Simulation summary

r2SCAN, harmonic run on tetragonal B₂Nb₃ (P4/mbm, tetragonal), element: Nb finished: ratio of the frequencies just above and just below the lowest phonon gap in r2SCAN (1 for a gapless spectrum) = 1.6, vibrational zero-point energy at the r²SCAN level = 64.2 meV/atom, r2SCAN vibrational entropy at 298 K = 90.5 J/(mol K), average vibrational frequency of Nb (r2SCAN) = 225 cm^-1, niobium mean force constant ⟨F⟩ calculated with r2SCAN = 295 N/m, 1D u_rms(Nb) at 0 K (r2SCAN) = 0.0294 Å
DFT-r2SCAN run on orthorhombic Al₅MgSc₂ (Amm2, orthorhombic) finished: energy above the ground-state hull = 71 meV/atom, cohesive energy = 3.83 eV/atom, D(E_F) = 0.32 per eV per atom, unenhanced Sommerfeld coefficient γ = 6.08 mJ/(mol K²), density ρ = 2.90 g cm⁻³
DFT-r2SCAN run on tetragonal BNbO₄ (I4₁/amd, tetragonal) finished: 300 K volume = 8.95 Å3/atom, ρ(300 K) = 5.18 g cm⁻³, bulk modulus without zero-point or thermal effects = 273 GPa, bulk modulus B at 0 K = 265 GPa, bulk modulus B at 300 K = 263 GPa, C_p(300 K) = 90.0 J/(mol K) [experiment: volume = 8.81 Å³/atom (diffraction), density = 5.27 g/cm³ (zircon type, X-ray density)]
DFT-r2SCAN run on Sc3Mg4Pd4 (Immm) finished: energy above the ground-state hull = 59 meV/atom, cohesive energy = 3.81 eV/atom, D(E_F) = 0.55 per eV per atom, unenhanced Sommerfeld coefficient γ = 14.2 mJ/(mol K²), density ρ = 5.20 g cm⁻³
DFT-r2SCAN run on monoclinic GaRh₆V₃ (P2₁/m, monoclinic) finished: energy above the ground-state hull = 35 meV/atom, cohesive energy = 5.42 eV/atom, D(E_F) = 0.54 per eV per atom, unenhanced Sommerfeld coefficient γ = 12.7 mJ/(mol K²), density ρ = 10.27 g cm⁻³
DFT-r2SCAN run on trigonal As₂C₂Ta₃Ti (P3m1, trigonal) finished: energy above the ground-state hull = 9 meV/atom, cohesive energy = 6.98 eV/atom, D(E_F) = 0.25 per eV per atom, unenhanced Sommerfeld coefficient γ = 4.64 mJ/(mol K²), density ρ = 11.39 g cm⁻³, ΔH_f (incl. SOC) = -0.788 eV/atom
r2SCAN+rVV10, harmonic, at constant volume run on cubic GePtSr (P2₁3, cubic) finished: harmonic heat capacity C_V at 298 K (r2SCAN) = 71.7 J/(mol K)
DFT-r2SCAN run on hexagonal GaGe₅HfMn₆ (P6mm, hexagonal) finished: energy above the ground-state hull = 30 meV/atom, cohesive energy = 3.94 eV/atom, D(E_F) = 0.31 per eV per atom, unenhanced Sommerfeld coefficient γ = 9.6 mJ/(mol K²), density ρ = 8.51 g cm⁻³, ΔH_f (incl. SOC) = -0.247 eV/atom
DFT-r2SCAN run on orthorhombic BaCa₂Ga₄ (Immm, orthorhombic) finished: energy above the ground-state hull = 35 meV/atom, cohesive energy = 3.03 eV/atom, D(E_F) = 0.61 per eV per atom, unenhanced Sommerfeld coefficient γ = 10.08 mJ/(mol K²), density ρ = 4.25 g cm⁻³
DFT-r2SCAN run on hexagonal CoNb₃S₆ (P6₃22, hexagonal) finished: energy above the ground-state hull = 0.0 meV/atom, cohesive energy = 5.38 eV/atom, D(E_F) = 0.37 per eV per atom, unenhanced Sommerfeld coefficient γ = 8.7 mJ/(mol K²), density ρ = 5.04 g cm⁻³ [experiment: density = 5.14 g/cm³ (X-ray)]
DFT-r2SCAN run on rhombohedral Cu₃Pt₃Ti₂ (R32, rhombohedral) finished: energy above the ground-state hull = 67 meV/atom, cohesive energy = 5.36 eV/atom, D(E_F) = 0.37 per eV per atom, unenhanced Sommerfeld coefficient γ = 7.04 mJ/(mol K²), density ρ = 12.66 g cm⁻³, ΔH_f (incl. SOC) = -0.588 eV/atom
r2SCAN+rVV10 run on monoclinic AsBr₅Pu₄ (C2/m, monoclinic) finished: energy above the ground-state hull = 17 meV/atom, cohesive energy = 4.17 eV/atom, D(E_F) = 1.18 per eV per atom, unenhanced Sommerfeld coefficient γ = 27.9 mJ/(mol K²), density ρ = 7.95 g cm⁻³, ΔH_f (incl. SOC) = -1.575 eV/atom
r2SCAN+rVV10 run on monoclinic Cl₃CuRb (C2/c, monoclinic) finished: vibrational entropy at 50 K = 33.5 J/(mol K), vibrational entropy at 100 K = 82.5 J/(mol K), vibrational entropy at 200 K = 153.0 J/(mol K), vibrational entropy at 298 K = 199.5 J/(mol K), vibrational entropy at 600 K = 284.5 J/(mol K), vibrational entropy at 1000 K = 347.5 J/(mol K)
PBEsol+DMFT run on TaRh (P21/m) finished: electronic specific heat coefficient = 3.132 mJ/(mol K²)
PBEsol+DMFT run on rhombohedral Mg₃Nb₂ (R-3m, rhombohedral) finished: electronic specific heat coefficient = 10.985 mJ/(mol K²)
DFT-r2SCAN run on TiRuNiAl (F-43m) finished: min. optical phonon freq. at Γ (imag. as negative) = 200.9 cm^-1, average linear thermal expansion coefficient at 300 K = 8.006 ×10⁻⁶ K⁻¹, macroscopic Grüneisen parameter at 300 K = 1.694, molar heat capacity at constant pressure and 300 K = 92.80 J/(mol K), entropy (298.15 K) = 105.16 J/(mol K)
DFT-r2SCAN run on monoclinic Al₃CuSc₆ (P2₁/m, monoclinic) finished: energy above the ground-state hull = 51 meV/atom, cohesive energy = 4.22 eV/atom, D(E_F) = 0.74 per eV per atom, unenhanced Sommerfeld coefficient γ = 17.4 mJ/(mol K²), density ρ = 3.44 g cm⁻³
DFT-r2SCAN run on tetragonal Ba₂Ir₃RhSn₄ (P-4m2, tetragonal) finished: energy above the ground-state hull = 6 meV/atom, cohesive energy = 4.93 eV/atom, D(E_F) = 0.65 per eV per atom, unenhanced Sommerfeld coefficient γ = 15.3 mJ/(mol K²), density ρ = 10.18 g cm⁻³, ΔH_f (incl. SOC) = -0.520 eV/atom
DFT-r2SCAN run on ZrFe4P12 (Im-3) finished: energy above the ground-state hull = 68 meV/atom, cohesive energy = 4.28 eV/atom, D(E_F) = 0.07 per eV per atom, unenhanced Sommerfeld coefficient γ = 2.9 mJ/(mol K²), density ρ = 4.95 g cm⁻³
DFT-r2SCAN run on Ce2C2Cl (C2/c) finished: cohesive energy = 6.03 eV/atom, D(E_F) = 0.49 per eV per atom, unenhanced Sommerfeld coefficient γ = 5.80 mJ/(mol K²), density ρ = 5.74 g cm⁻³
DFT-r2SCAN run on La2Fe5B4 (Fmmm) finished: energy above the ground-state hull = 104 meV/atom, cohesive energy = 5.27 eV/atom, D(E_F) = 0.30 per eV per atom, unenhanced Sommerfeld coefficient γ = 7.8 mJ/(mol K²), density ρ = 7.05 g cm⁻³
PBEsol+DMFT run on IrCoCuAl, (110) film, about 8 Å thick, with Ru for the outermost Al finished: electronic specific heat coefficient = 31.308 mJ/(mol K²)
r2SCAN, quasi-harmonic to first order, at constant pressure, with the electrons' part, if any run on orthorhombic BO₃Pr (Pnma, orthorhombic) finished: r2SCAN isobaric heat capacity at 300 K = 84.5 J/(mol K)
PBEsol+DMFT run on orthorhombic Ni₃Pd (Fmmm, orthorhombic) finished: electronic specific heat coefficient = 98.60 mJ/(mol K²)
PBEsol+DMFT run on Nb6PtAl (Pm-3) finished: electronic specific heat coefficient = 40.912 mJ/(mol K²)
DFT-r2SCAN run on triclinic CaGeO₅Zr (P-1, triclinic) finished: vibrational entropy at 50 K = 9.6 J/(mol K), vibrational entropy at 100 K = 38.4 J/(mol K), vibrational entropy at 200 K = 102.4 J/(mol K), vibrational entropy at 298 K = 156.8 J/(mol K), vibrational entropy at 600 K = 276.0 J/(mol K), vibrational entropy at 1000 K = 372.8 J/(mol K)
PBEsol+DMFT run on tetragonal CoHf₄Pt (P4/mmm, tetragonal) finished: electronic specific heat coefficient = 19.512 mJ/(mol K²)
PBEsol+DMFT run on tetragonal Al₅MoTi₂ (I4/mmm, tetragonal) finished: electronic specific heat coefficient = 20.336 mJ/(mol K²)
DFT-r2SCAN run on tetragonal AlNi₆Si (P4/mmm, tetragonal) finished: energy above the ground-state hull = 0.0 meV/atom, cohesive energy = 4.95 eV/atom, D(E_F) = 0.66 per eV per atom, unenhanced Sommerfeld coefficient γ = 12.40 mJ/(mol K²), density ρ = 7.92 g cm⁻³
DFT-r2SCAN run on monoclinic Ga₂Mg₇Pd₂ (C2/m, monoclinic) finished: energy above the ground-state hull = 5 meV/atom, cohesive energy = 2.73 eV/atom, D(E_F) = 0.29 per eV per atom, unenhanced Sommerfeld coefficient γ = 7.6 mJ/(mol K²), density ρ = 4.29 g cm⁻³
PBEsol+DMFT run on hexagonal AgNi₆Sb (P-6m2, hexagonal), using the Ni₆InSb cell parameters finished: electronic specific heat coefficient = 52.008 mJ/(mol K²)
PBEsol+DMFT run on trigonal HfSe₃TeV (P3m1, trigonal) finished: electronic specific heat coefficient = 33.948 mJ/(mol K²)